Simulation summary

According to r2SCAN, KNp(AsO4)2 in C2/m has a DOS effective mass md* of the conduction band of 7.5 m_e, an effective density of states for electrons at T = 300 K of 5.2e+20 cm⁻³, an energy separation to the next conduction band of the same spin of 0.00 eV, an energy offset to the CBM of the other spin channel of 0.56 eV, an effective mass of a hole (m*h) of 6.3 m_e and a mdh* of 6.6 m_e.
When unstrained BeO (wurtzite, P63mc) is measured, the band gap is 10.6 eV. At the HISS level, wurtzite BeO (+1% uniaxial strain along [1-100]) shows a calculated E_gap of 10.76 eV.
At the r2SCAN with spin–orbit coupling level, holes in the valence band of NaCl-type SnTe (remark: The undoped crystal's own electrons and holes change the coefficient by 10 μV/K or more up to 10¹⁸ per cm³ at 300 K, up to 10¹⁹ at 600 K and up to 10²⁰ at 900 K, and the second set's often at heavier doping and lower temperature too. Those values hang on the gap, and on giving electrons and holes the same relaxation time. r2SCAN usually makes a gap too narrow. HSE06 gives these bands a gap of 0.06 eV) shows a highest power factor normalised by the relaxation time at 300 K with a Seebeck coefficient of magnitude no less than 100 microvolts per K of 6.5 ×10¹⁰ W/(m K² s).
At the r2SCAN level, LiGe in I4_1/a shows an absolute value of the nuclear quadrupole coupling constant of germanium of 48.8 MHz and a position of the highest-frequency peak in the germanium NQR spectrum of 8.12 MHz.
According to r2SCAN, Pb2HfZrO6 in Cm has a magnetic moment of 0.00 μ_B/atom.
When Pd2Si (P-62m) is measured, the formation enthalpy is -240.2 kJ/mol. At the MS1 level, Pd2Si in R-3m shows a formation enthalpy of -0.61 eV per atom.
According to r2SCAN, LaYbS3 in Pnma (at 300 K) has a cubic anharmonicity of the forces at classical thermal amplitudes as a percentage of the harmonic term of 20, a percentage of the inverse lifetime of heat-carrying phonons due to four-phonon collisions of 16 and a coherences' conductivity κC as a percentage of total lattice thermal conductivity of 13.
At the HSE06 level, P(In)-Be(In) in cubic InP in F-43m shows a binding energy Eb (Fermi level at the valence band maximum, > 0 is attractive) of 0.49 eV, a binding energy Eb (Fermi level in the middle of the gap, > 0 is attractive) of 0.49 eV, a binding energy Eb (Fermi level at the conduction band minimum, > 0 is attractive) of 0.17 eV and a binding energy Eb (neutral pair from neutral constituents, > 0 is attractive) of 1.43 eV.
At the r2SCAN level, ScNi5Al7 in Imm2 shows an absorptive part of the interband relative permittivity at 0.5 eV of 105, an absorptive part of the interband relative permittivity at 0.75 eV of 69, an absorptive part of the interband relative permittivity at 1 eV of 48, an absorptive part of the interband relative permittivity at 1.25 eV of 33, an absorptive part of the interband relative permittivity at 1.5 eV of 24 and an absorptive part of the interband relative permittivity at 2 eV of 16.
At the r2SCAN+rVV10 level, CaBiInBr6 in P-31c shows a Vzz at the Br nucleus of 19.9 ×10²¹ V/m², an asymmetry parameter η of the Br EFG tensor of 0.61, an absolute value of the nuclear quadrupole coupling constant of bromine of 149 MHz and a position of the highest-frequency peak in the bromine NQR spectrum of 78.8 MHz.
At the r2SCAN level, Sc6PdSe2 in Pnma shows a formation enthalpy of -1.04 eV per atom.
According to r2SCAN with spin–orbit coupling, mobile electrons in Ac2O3 in P-3m1 has a thermopower at 300 K for a doping level of 1e+18 cm⁻³ of -354 μV K⁻¹, a thermopower at 300 K for a doping level of 1e+19 cm⁻³ of -172 μV K⁻¹, a thermopower at 300 K for a doping level of 1e+20 cm⁻³ of -97 μV K⁻¹ and a thermopower at 300 K for a doping level of 1e+21 cm⁻³ of -84 μV K⁻¹.
At the r2SCAN+rVV10 level, cubic BaZrO3 (100) with an orthorhombic Ca2Ge (100) overlayer shows an interfacial work of separation of 1.76 J m⁻², a minimum interfacial distance of 2.37 angstrom and an interfacial dipole shift of 0.52 eV.
At the r2SCAN level, LaMnAl4 in Pmma shows a mean Bader effective charge QB of La of 1.21 e, a mean Bader effective charge QB of Mn of -2.58 e and a mean Bader effective charge QB of Al of 0.34 e.
At the r2SCAN with HSE06 band edges level, V(O) in KNaNdTaO5 in P4/nmm (site 8j at 0.02 0.02 0.67, in the growth that favours it most) (remark: further charges may be stable) shows a formation energy at the VBM for charge state +2 of -6.17 eV, a formation energy at the VBM for charge state +1 of -2.56 eV and a formation energy at the VBM for charge state 0 of 1.24 eV.
According to r2SCAN+rVV10 and r2SCAN, CsBaPS4 in Pnma has a strongest infrared line wavenumber of 548 cm-1, a band strength A of the most intense IR absorption of 485 km/mol, a total integrated IR intensity of 1803 km/mol and an ωLO,max of 585 cm-1.
According to PBEsol, Ga3AlP4 in P3m1 (remark: doubtful) has a lattice thermal conductivity κL along c at 300 K of 45.55 W/m·K.
At the HSE06 level, F(O)-B(Si) in zircon-type HfSiO4 shows a (+1/0) donor level above the valence band of 0.36 eV, a (+1/0) donor level below the conduction band of 6.88 eV, a (0/-2) transition level above the valence band of 6.50 eV and a (0/-2) transition level below the conduction band of 0.74 eV.
At the vdW-DF2 level, a neutral V vacancy in V2SnO6 in P-31m (27-atom cell) shows an average DOS within approximately ±0.4 eV of the Fermi level of 0.363 states/eV per atom, a net magnetic moment of the simulation cell (spin only) of 0.000 μ_B and a maximum site-projected spin moment of 0.000 μ_B.
According to HSE06, PbAu2F8 in I422 has a calculated E_gap of 3.65 eV.
At the r2SCAN+rVV10 with HSE06 band edges level, Li(Mg) in Mg4ZnSe5 in R3m (site 3a at 0 0 0.2) (remark: further charges may be stable) shows a zero-phonon line for electron capture in charge state 0 of 2.25 eV, an E_rel (e⁻ capture at q = 0) of 0.63 eV, an average phonon energy ⟨ħω⟩ for electron trapping at a defect of charge 0 of 31 meV, a lower bound on the HR factor for electron capture at charge 0 of 20.2, a classical barrier for nonradiative electron capture in the 0 charge state of 1.05 eV and an emission peak energy for radiative electron capture in charge state 0 of 1.62 eV.
At the r2SCAN+U level, Na3LiNiSeO6 in C2 shows an absolute value of the nuclear quadrupole coupling constant of nickel of 2.62 MHz, a position of the highest-frequency peak in the nickel NQR spectrum of 1.33 MHz, a Vzz at the Se nucleus of -1.47 ×10²¹ V/m² and an asymmetry parameter η of the Se EFG tensor of 0.37.
At the r2SCAN+U shifted to the HSE06 gap level, Fe3(AsO4)2(O2)4 in P1 shows a zero-frequency electronic refractive index of 1.79, a high-frequency dielectric constant of 3.22, a real refractive index (589 nm) of 1.85, a zero-frequency electronic birefringence Δn(0) of 0.058, a birefringence at 589 nm of 0.075 and an Abbe number Vd of 16.
According to PBEsol, MgSn2PbTe4 in P2/m has a modulus of rigidity (Hill average) of 25.07 GPa, an E_Hill of 63.65 GPa, a Voigt-Reuss-Hill Poisson ratio ν_VRH of 0.269, a longitudinal sound velocity vl (polycrystalline) of 3.454 km/s, a polycrystalline transverse sound velocity of 1.941 km/s and a Debye temperature derived from elastic moduli of 205.7 K.
According to r2SCAN+rVV10, LaCm3O4Br4 in Amm2 has a separation of the two highest valence bands in the VBM spin channel of 0.03 eV.
According to PBEsol+U, the (0001) facet of 1T-Li2NiO2 (4.9 Å film) has a magnetic moment of 0.40 μ_B/atom.
As measured, KCO3 (P21/c) has a refractive index of 1.388 (single crystal, least principal value, immersion). At the PBEsol level, KCO3 in R-3c shows a min. optical phonon freq. at Γ (imag. as negative) of 55.48 cm-1, a reflectance (589 nm) of 24.36 %, a real refractive index (589 nm) of 0.404, an extinction coefficient k at 589 nm of 0.407, a real refractive index (193 nm) of 1.660 and an extinction coefficient k at 193 nm of 0.011.
At the r2SCAN level, MgMn2S4 in P2/m (remark: without LO-TO splitting) shows an ω_max(Γ) of 380 cm-1.
At the r2SCAN+rVV10 level, Y6Pt2Te3S in C2/m shows a ⟨V_Bader⟩(Y) of 16.0 Å3, a ⟨V_Bader⟩(Pt) of 36.0 Å3, a ⟨V_Bader⟩(Te) of 39.9 Å3 and a ⟨V_Bader⟩(S) of 29.3 Å3.
At the r2SCAN+rVV10 level, Ba4SrBr10 in I4/m shows a convex hull distance ΔE_hull of 28 meV/atom, an atomisation energy per atom of 4.22 eV per atom and a mass density of 4.34 g cm⁻³.
According to r2SCAN, W13Mo3 in Amm2 has an unscreened plasma frequency of 6.83 eV, an rms Fermi velocity ⟨v_F²⟩^(1/2) of 8.54 ×10⁵ m/s, a resistivity–mean free path product (ρλ) of 10.1 ×10⁻¹⁶ Ω m², a lowest free-carrier plasma energy of 6.83 eV, an ωp,max of 6.84 eV and a ρλ product along the best axis of 10.1 ×10⁻¹⁶ Ω m².
According to r2SCAN, ScMgAgGa in F-43m has a calculated E_gap of 0.00 eV.